Calculated properties

Fe1 Ni2 O6 Rh1 (R3)
functional: r2SCAN+U
Fe local moment: 3.86 Bohr magnetons
Rh local moment: -0.52 Bohr magnetons

Ti5CoSb2 (I4/mcm)
functional: r²SCAN
Co local moment: 0.88 Bohr magnetons

Co12 Mn5 Y2 (R-3m)
functional: r²SCAN
Y local moment: -0.28 Bohr magnetons

Cu2 Nb1 Se4 (P-42m)
functional: r2SCAN+rVV10
Cu local moment: 0.10 Bohr magnetons
Se local moment: 0.07 Bohr magnetons

Co1 Cu1 Ni6 (P4/mmm)
functional: r²SCAN
Co local moment: 2.09 Bohr magnetons

Ce2 N7 P3 (C2/c)
functional: r²SCAN
Ce local moment: 0.94 Bohr magnetons

Cl6 Cu2 K2 Na1 (C2/m)
functional: r2SCAN+rVV10
Cu local moment: 0.33 Bohr magnetons

Ni4 O9 Pt2 (P-3c1)
functional: r2SCAN+U
Pt local moment: -0.09 Bohr magnetons

Cr1 Fe2 Rh5 (Pbam)
functional: r²SCAN
Cr local moment: -2.88 Bohr magnetons
Fe local moment: 3.31 Bohr magnetons

Co5NiPt2 (Pbam)
functional: r²SCAN
Ni local moment: 0.88 Bohr magnetons
Pt local moment: 0.33 Bohr magnetons

Fe1 K3 O8 V2 (P-3m1)
functional: r2SCAN+U
Fe local moment: 4.05 Bohr magnetons
V local moment: 0.05 Bohr magnetons

Cu2 Ni15 Sc2 (R-3m)
functional: r²SCAN
Sc local moment: -0.12 Bohr magnetons

H2 I2 Mn1 (C2/m)
functional: r2SCAN+U+rVV10
Mn local moment: 4.63 Bohr magnetons
I local moment: 0.06 Bohr magnetons

Ni4 Pd5 (Immm)
functional: r²SCAN
Ni local moment: 1.05 Bohr magnetons

Bi1 Hf1 O6 Sr2 (P21/c)
functional: r²SCAN
Bi local moment: 0.04 Bohr magnetons

Mn6 V5 W1 (Cmmm)
functional: r²SCAN
W local moment: -0.95 Bohr magnetons

Cu1 F12 Ni3 Rb2 (R-3m)
functional: r2SCAN+U
Cu local moment: -1.17 Bohr magnetons
Ni local moment: 1.50 Bohr magnetons

I1 K1 O6 Rh1 (P312)
functional: r²SCAN
Rh local moment: 0.49 Bohr magnetons

KCeS2 (R-3m)
functional: r2SCAN+rVV10
Ce local moment: 0.99 Bohr magnetons
experiment: ordered moment 0.32 μB (delafossite, rhombohedral, for Ce, 0.072 K, neutron powder diffraction)

Mn3FeRh12 (P4/mmm)
functional: r²SCAN
Fe local moment: 3.33 Bohr magnetons

Cr1 Li2 S4 Zr1 (P2/m)
functional: r²SCAN
Cr local moment: 3.18 Bohr magnetons
Zr local moment: 0.06 Bohr magnetons

La5Si3 (P63/mcm)
functional: r²SCAN
Si local moment: -0.03 Bohr magnetons

B1 Mn1 O4 Sr1 (Pnma)
functional: r2SCAN+U
Mn local moment: 3.29 Bohr magnetons

Co1 La4 Mg3 (P4/mmm)
functional: r²SCAN
Co local moment: 1.66 Bohr magnetons

SrCr(PO4)2 (P-1)
functional: r2SCAN+U
Cr local moment: 1.75 Bohr magnetons

Mn1 Ru2 Zr1 (P4/mmm)
functional: r²SCAN
Zr local moment: -0.06 Bohr magnetons
Mn local moment: 3.73 Bohr magnetons
Ru local moment: -0.05 Bohr magnetons

CoPd4Pt3 (C2/m)
functional: r²SCAN
Co local moment: 2.31 Bohr magnetons

GdB2 (P6/mmm)
functional: r²SCAN
Gd local moment: 7.09 Bohr magnetons

Fe6 Pt1 Rh5 (P2/m)
functional: r²SCAN
Pt local moment: 0.50 Bohr magnetons

Mg2 Np1 O6 Zn1 (R3)
functional: r²SCAN
Np local moment: 1.04 Bohr magnetons

Cs1 F6 K1 Mo1 (P-31c)
functional: r2SCAN+U
Mo local moment: 1.12 Bohr magnetons

Ca2 Cr1 O7 V1 (Cm)
functional: r2SCAN+U
Cr local moment: 0.76 Bohr magnetons